## B2 Mn1 in R$\bar{3}$m
r²SCAN results
bulk modulus K: 185 GPa
experiment: B2 Mn1 (P6/mmm): bulk modulus = 169.9 GPa (powder, X-ray diffraction in a diamond anvil cell)

## Na2PdP2O7 in C2/c
r²SCAN results
rms atomic displacement of sodium per Cartesian direction at 298 K: 0.117 Å
rms atomic displacement of palladium per Cartesian direction at 298 K: 0.093 Å
rms atomic displacement of phosphorus per Cartesian direction at 298 K: 0.084 Å
rms atomic displacement of oxygen per Cartesian direction at 298 K: 0.109 Å

## Si$_{1-x}$Ge$_x$ (x = 0.65625)/Si interface, strained to Si$_{0.875}$Ge$_{0.125}$ (001)
HSE06+SOC results
conduction-band offset (second layer minus the first layer): -0.312 eV
valence-band offset (first layer minus the second layer): 0.629 eV
calculated bandgap of the first layer: 0.729 eV
calculated bandgap of the second layer: 1.05 eV

## ordered ZnS$_{0.75}$Se$_{0.25}$ in R3m, Hg-on-Zn substitution (site 3 of 4), 1/16 substitution
HSE results
remark: doubtful: it includes the strain energy of another functional's geometry
energy of substitution: 1.54 eV

## C3 I1 N1 in P2$_1$/m, at a pressure of 3 GPa
HSE06+BSE results
E$_b$^exc of the direct-exciton ground state: 1.194 eV
refractive index at 589 nm including excitonic effects: 2.331

## La1 Mg3 Ni1 in P2$_1$/m
r²SCAN results
avg. Bader charge (La): 1.05 e
avg. Bader charge (Mg): 0.63 e
avg. Bader charge (Ni): -2.94 e

## Ir(100) [Fm$\bar{3}$m] on top of Cu(100) [Fm$\bar{3}$m]
r2SCAN+rVV10 results
ideal work of separation: 4.38 J/m²
d$_{min}$ (film–substrate): 2.41 Å
Φ(film) − Φ(substrate): 1.11 eV

## orthorhombic CaGeO$_3$ perovskite, Ge on the Ca site, at the allowed chemical potentials that minimize its formation energy
r2SCAN with HSE06 band edges results
remark: further charges may be stable
charge-state +2 formation energy (E$_F$ at the VB maximum): -2.73 eV
charge-state +1 formation energy (E$_F$ at the VB maximum): -0.31 eV
charge-state 0 formation energy (E$_F$ at the VB maximum): 2.02 eV